Computed values

[DFT-r2SCAN] tetragonal Pd2RhSb in P4/mmm: energy above hull = 75 meV/atom, cohesive energy = 4.36 eV/atom, states at Fermi level = 0.31 per eV per atom, unenhanced Sommerfeld coefficient = 2.96 mJ/(mol K²), density = 11.49 g/cm³, formation energy with spin-orbit coupling = -0.306 eV/atom
[DFT-r2SCAN] orthorhombic CdMnSnS4 in Imma: energy above hull = 17 meV/atom, cohesive energy = 3.51 eV/atom, states at Fermi level = 0.06 per eV per atom, unenhanced Sommerfeld coefficient = 1.05 mJ/(mol K²), density = 4.42 g/cm³, formation energy with spin-orbit coupling = -0.742 eV/atom
[DFT-r2SCAN] tetragonal La2Pd4InAs3 in P-4m2: energy above hull = 77 meV/atom, cohesive energy = 4.50 eV/atom, states at Fermi level = 0.37 per eV per atom, unenhanced Sommerfeld coefficient = 8.8 mJ/(mol K²), density = 8.55 g/cm³
[DFT-r2SCAN] orthorhombic TiPt4Al3 in Pmma: energy above hull = 77 meV/atom, cohesive energy = 5.78 eV/atom, states at Fermi level = 0.42 per eV per atom, unenhanced Sommerfeld coefficient = 7.92 mJ/(mol K²), density = 12.83 g/cm³, formation energy with spin-orbit coupling = -0.984 eV/atom
[DFT-r2SCAN] Y2Co2Ni15 in R-3m: energy above hull = 29 meV/atom, cohesive energy = 4.77 eV/atom, states at Fermi level = 0.99 per eV per atom, unenhanced Sommerfeld coefficient = 44.5 mJ/(mol K²), density = 8.36 g/cm³
[r2SCAN+rVV10] orthorhombic La2InSb in Cmcm: energy above hull = 37 meV/atom, cohesive energy = 4.53 eV/atom, states at Fermi level = 0.45 per eV per atom, unenhanced Sommerfeld coefficient = 4.24 mJ/(mol K²), density = 6.24 g/cm³, formation energy with spin-orbit coupling = -1.061 eV/atom
[DFT-r2SCAN] monoclinic CoNi3Si4 in Pm: energy above hull = 8 meV/atom, cohesive energy = 5.14 eV/atom, states at Fermi level = 0.25 per eV per atom, unenhanced Sommerfeld coefficient = 4.72 mJ/(mol K²), density = 6.11 g/cm³
[DFT-r2SCAN] HfIr2 in C2/m: energy above hull = 63 meV/atom, cohesive energy = 7.73 eV/atom, states at Fermi level = 0.39 per eV per atom, unenhanced Sommerfeld coefficient = 2.79 mJ/(mol K²), density = 19.44 g/cm³, formation energy with spin-orbit coupling = -0.859 eV/atom
[DFT-r2SCAN] BaAgInGa2 in Imm2: energy above hull = 31 meV/atom, cohesive energy = 3.02 eV/atom, states at Fermi level = 0.39 per eV per atom, unenhanced Sommerfeld coefficient = 4.60 mJ/(mol K²), density = 6.74 g/cm³
[r2SCAN+U] tetragonal BaLaMn2O6 in P4/mmm: energy above hull = 0.0 meV/atom, states at Fermi level = 0.09 per eV per atom, unenhanced Sommerfeld coefficient = 2.2 mJ/(mol K²), density = 6.69 g/cm³
[DFT-r2SCAN] cubic Ba2PdAg in Fm-3m: energy above hull = 49 meV/atom, cohesive energy = 3.14 eV/atom, states at Fermi level = 0.50 per eV per atom, unenhanced Sommerfeld coefficient = 4.72 mJ/(mol K²), density = 6.53 g/cm³
[DFT-r2SCAN] PtCuIn4 in P4/mmm: energy above hull = 0.0 meV/atom, cohesive energy = 3.54 eV/atom, states at Fermi level = 0.34 per eV per atom, unenhanced Sommerfeld coefficient = 4.86 mJ/(mol K²), density = 9.29 g/cm³, formation energy with spin-orbit coupling = -0.335 eV/atom
[DFT-r2SCAN] trigonal HfZr3Sb2As2 in P3m1: energy above hull = 0.0 meV/atom, cohesive energy = 5.37 eV/atom, states at Fermi level = 0.27 per eV per atom, unenhanced Sommerfeld coefficient = 5.04 mJ/(mol K²), density = 7.90 g/cm³, formation energy with spin-orbit coupling = -1.086 eV/atom
[DFT-r2SCAN] Sc2RuIn3 in P63/mmc: energy above hull = 131 meV/atom, cohesive energy = 3.96 eV/atom, states at Fermi level = 0.55 per eV per atom, unenhanced Sommerfeld coefficient = 7.80 mJ/(mol K²), density = 7.17 g/cm³
[DFT-r2SCAN] tetragonal U2RhIn8 in P4/mmm: energy above hull = 0.0 meV/atom, cohesive energy = 3.61 eV/atom, states at Fermi level = 0.41 per eV per atom, unenhanced Sommerfeld coefficient = 10.4 mJ/(mol K²), density = 9.49 g/cm³, formation energy with spin-orbit coupling = -0.376 eV/atom; vs lab value: Sommerfeld coefficient = 94.1 mJ/(mol K²) (in the antiferromagnetic state, from 1 to 10 K, by specific heat, on a single crystal)
[DFT-r2SCAN] U4Tc7Si6 in Im-3m: energy above hull = 0.0 meV/atom, cohesive energy = 6.11 eV/atom, states at Fermi level = 0.49 per eV per atom, unenhanced Sommerfeld coefficient = 19.4 mJ/(mol K²), density = 10.88 g/cm³, formation energy with spin-orbit coupling = -0.654 eV/atom
[DFT-r2SCAN] MgInSn2 in P4/mmm: energy above hull = 133 meV/atom, cohesive energy = 2.62 eV/atom, states at Fermi level = 0.45 per eV per atom, unenhanced Sommerfeld coefficient = 4.28 mJ/(mol K²), density = 6.23 g/cm³, formation energy with spin-orbit coupling = 0.037 eV/atom
[DFT-r2SCAN] tetragonal LaY3Co8P8 in P4/mmm: energy above hull = 0.0 meV/atom, cohesive energy = 5.09 eV/atom, states at Fermi level = 0.36 per eV per atom, unenhanced Sommerfeld coefficient = 17.2 mJ/(mol K²), density = 6.54 g/cm³
[DFT-r2SCAN] MgInGa in P-62m: energy above hull = 69 meV/atom, cohesive energy = 2.39 eV/atom, states at Fermi level = 0.34 per eV per atom, unenhanced Sommerfeld coefficient = 2.40 mJ/(mol K²), density = 5.40 g/cm³
[DFT-r2SCAN] Fe3IrPt2 in P4/mmm: energy above hull = 1 meV/atom, cohesive energy = 5.71 eV/atom, states at Fermi level = 0.52 per eV per atom, unenhanced Sommerfeld coefficient = 7.38 mJ/(mol K²), density = 15.14 g/cm³, formation energy with spin-orbit coupling = -0.281 eV/atom
[DFT-r2SCAN] hexagonal Ba2Zn6Sn3 in P-62m: energy above hull = 82 meV/atom, cohesive energy = 2.40 eV/atom, states at Fermi level = 0.24 per eV per atom, unenhanced Sommerfeld coefficient = 6.2 mJ/(mol K²), density = 6.28 g/cm³, formation energy with spin-orbit coupling = -0.338 eV/atom
[DFT-r2SCAN] rhombohedral SrNiCu2Ga4 in R-3m: energy above hull = 91 meV/atom, cohesive energy = 3.50 eV/atom, states at Fermi level = 0.33 per eV per atom, unenhanced Sommerfeld coefficient = 6.32 mJ/(mol K²), density = 6.68 g/cm³
[DFT-r2SCAN] tetragonal VRh6Ga in P4/mmm: energy above hull = 9 meV/atom, cohesive energy = 5.41 eV/atom, states at Fermi level = 0.75 per eV per atom, unenhanced Sommerfeld coefficient = 14.24 mJ/(mol K²), density = 11.26 g/cm³
[DFT-r2SCAN] ScZrRu in Cmcm: energy above hull = 37 meV/atom, cohesive energy = 5.80 eV/atom, states at Fermi level = 0.66 per eV per atom, unenhanced Sommerfeld coefficient = 4.68 mJ/(mol K²), density = 6.88 g/cm³